BaNi(PO4)2 (space group P-3) | DFT-HSE06 | computed band gap 2.74 eV
Pd6Ga2B (space group Fm-3m) | DFT-r2SCAN | states at the Fermi level per eV per atom of its element (Pd 4d) 0.31 | states at the Fermi level per eV per atom of its element (Ga 4s) 0.029 | states at the Fermi level per eV per atom of its element (Ga 4p) 0.53 | states at the Fermi level per eV per atom of its element (B 2p) 0.24
Ba3MgSb2O9 (space group P63/mmc, hexagonal), T/K = 600 | DFT-r2SCAN | lattice thermal conductivity within one 100 nm grain (a) 1.5 W/(m K) | lattice thermal conductivity within one 100 nm grain (b) 1.5 W/(m K) | lattice thermal conductivity within one 100 nm grain (c) 1.7 W/(m K)
LiInRh4O8 (space group F-43m, cubic) | DFT-r2SCAN | vibrational free energy (50 K) 72 meV/atom | vibrational free energy (100 K) 71 meV/atom | vibrational free energy (200 K) 64 meV/atom | vibrational free energy (298 K) 50 meV/atom | vibrational free energy (600 K) -26 meV/atom | vibrational free energy (1000 K) -182 meV/atom
MgHf2Al3 (space group P63/mmc, hexagonal) | DFT-r2SCAN | mean Bader charge (Mg) 1.52 e | mean Bader charge (Hf) 0.71 e | mean Bader charge (Al) -0.98 e
Ca2Pt3GaSi4 (space group P-4m2, tetragonal) | DFT-r2SCAN | mean Bader basin volume (Ca) 12.9 Å³ | mean Bader basin volume (Pt) 25.9 Å³ | mean Bader basin volume (Ga) 15.7 Å³ | mean Bader basin volume (Si) 14.0 Å³
Pd5Au4In (space group P4/mmm, tetragonal) | DFT-r2SCAN | electrons per atom (filled shells, In 5p) 2.1 | band centre from the Fermi level (filled shells, In 5p) -3.97 eV
La2Ti2O7 (space group Cmc21) | DFT-r2SCAN | volume 12.7 Å³ per atom [experimental value: La2Ti2O7 (P21): volume = 12.65 Å³/atom (diffraction)]
Ca2MgO3 (space group Immm, orthorhombic), n-type carriers | HSE06 + spin-orbit coupling | Seebeck coefficient at 900 K (doping 1e+18 per cm³) -659 μV/K | Seebeck coefficient at 900 K (doping 1e+19 per cm³) -462 μV/K | Seebeck coefficient at 900 K (doping 1e+20 per cm³) -273 μV/K | Seebeck coefficient at 900 K (doping 1e+21 per cm³) -117 μV/K
Co3PdTe8 (space group C2/m, monoclinic) | r2SCAN+rVV10 | exfoliation energy 37.6 meV/Å² | exfoliation energy 159 meV/atom | exfoliation energy from a better stacking 37.9 meV/Å² | layer states at Fermi level 0.54 per eV per atom | layer work function 5.18 eV
amorphous As12Se88 | r2SCAN with HSE06's shift (remark: a learned potential made the glass) | refractive index at 1550 nm 2.715
La2Mg4RhAu (space group Amm2, orthorhombic) | DFT-r2SCAN | elastic constant (C11) 74.2 GPa | elastic constant (C12) 49.1 GPa | elastic constant (C13) 33.4 GPa | elastic constant (C22) 72.0 GPa | elastic constant (C23) 35.3 GPa | elastic constant (C33) 101 GPa